Calculations on LiH₃N₃C₃O₃Cl (space group R3m) with GGA-PBEsol (remark: doubtful) yield a lattice constant c of 9.572 Å. Measurements on it find a = 7.708, c = 9.448 Å (synchrotron powder X-ray diffraction).